Within r2SCAN meta-GGA, monoclinic K₃AlH₆ in P2₁/c is found to have a density of 1.65 g/cm³, an energy above competing phases of 11 meV/atom and a cohesive energy of 2.32 eV/atom.

a (001)-oriented orthorhombic Au₂Pb surface was studied in r2SCAN meta-GGA, where its surface energy equals 0.53 J/m2.

trigonal TiMoN in P3m1 was studied in DFT (PBEsol), where its density equals 7.312 g/cm³, its mean distance to the nearest neighbour equals 2.065 Å, its lattice constant a equals 2.992 Å, its lattice constant c equals 4.622 Å and its mean distance from the N site to its 6 nearest neighbours equals 2.073 Å.

Within DFT-LDA, B2 CsI is found to have a hole mass (harmonic mean over directions) of 0.756 m_e.

trigonal SrCd₂P₂ in P3̄m1 (at the lattice parameters of SrZn₂P₂) was studied in HSEsol, where its theoretical band gap equals 1.48 eV.

tetragonal Ba₂Sr₂Cu₃FeO₈ in P4̄m2 was studied in a study of an altermagnet's splitting in HSE06 (with r2SCAN's k-mesh correction) (remark: from a coarse k-mesh), where its mean altermagnetic splitting in HSE06 equals 0.044 eV.

Within r2SCAN meta-GGA, tetragonal Rh₂MnSb is found to have a density of 10.38 g/cm³, a cohesive energy of 4.66 eV/atom and a states at Fermi level of 0.32 per eV per atom.

Within DFT (PBE), α-Zr in P63/mmc is found to have a volume of 23.4 Å³/atom. As measured, it has a volume of 23.28 Å³/atom (diffraction).

trigonal YAlN₂ in P3m1 (under 3 GPa) was studied in DFT (PBEsol), where its lowest optical phonon at the zone centre (negative if imaginary) equals 168.1 cm⁻¹, its mean lattice thermal conductivity at 300 K equals 25.31 W/(m K), its lattice thermal conductivity across the c axis at 300 K equals 27.36 W/(m K), its lattice thermal conductivity along the c axis at 300 K equals 21.20 W/(m K) and its mean lattice thermal conductivity at 300 K with a single isotope of each element equals 25.32 W/(m K).

hexagonal ScCuSn in P6₃mc was studied in r2SCAN meta-GGA, where its net magnetic moment equals 0.00 μB/atom.

Sc3Ir3GeP2 in P-62m was studied in r2SCAN meta-GGA, where its volume equals 15.5 Å³/atom.

Within DFT (PBEsol), orthorhombic NaPtB in Pbam is found to have a density of 8.35 g/cm³ and a states at Fermi level of 0.22 per eV per atom.

Within r2SCAN+rVV10 with independent particles and HSE06's gap, rhombohedral MgGa₂S₄ in R3̄m is found to have an electronic permittivity by independent particles of 5.33, a spread of the onset of absorption between polarisations of 0.08 eV, a limiting solar efficiency of a film 500 nm thick of 7.3 % and an absorption coefficient at 589 nm of 0.00 per μm.

hcp Cd (sheared by +4.5% between the [0001] and [112̄0] axes) was studied in PET-OMat-S (machine-learned potential), where its lowest optical phonon at the zone centre (negative if imaginary) equals 28.90 cm⁻¹.

Within HSE06 hybrid DFT, a (001)-oriented rutile-type ZrO₂ surface (8.1 Å thick film) is found to have a theoretical smallest direct gap of 4.655 eV. Experimentally, bulk ZrO2 (monoclinic, P21/c) has a smallest direct gap of 5.3 eV (electron energy loss spectroscopy).

Within linear response in PBEsol, Rh2AgSn in Fm-3m is found to have an electron-phonon coupling λ of 0.10.

Within PBE+D3(BJ), hexagonal GaBNAs in P6̄m2 ((0001) plane strained biaxially by +0.5%) (remark: doubtful) is found to have a strain normal to the (0001) plane of 0.002 %.

tetragonal MnFe₃N₄ in I4̄2m was studied in r2SCAN meta-GGA, where its density equals 5.32 g/cm³, its energy above competing phases equals 36 meV/atom, its cohesive energy equals 4.76 eV/atom and its states at Fermi level equals 0.33 per eV per atom.

Within r2SCAN meta-GGA, SrB2S4 in R-3 is found to have a volume of 22.6 Å³/atom. Experimentally, it has a volume of 21.93 Å³/atom (diffraction).

Within r2SCAN+U, tetragonal FeTaCl₂F₆ in P4/m is found to have a density of 2.65 g/cm³.

Within r2SCAN meta-GGA, RhCuZn2 in Fm-3m is found to have a volume of 12.9 Å³/atom.

Within HSE06 hybrid DFT, monoclinic ScHO in P2₁/c is found to have a theoretical band gap of 4.76 eV.

Within r2SCAN meta-GGA, MgRhF7 in Imma is found to have a density of 3.33 g/cm³, an energy above competing phases of 9 meV/atom and a cohesive energy of 3.78 eV/atom.

Within DFT (PBEsol), altaite (PbTe) (remark: without LO-TO splitting) is found to have a highest zone-center phonon frequency of 45 cm-1. Experimentally, it has a highest zone-centre phonon of 31.69 cm⁻¹ (300 K, zone-centre TO phonon).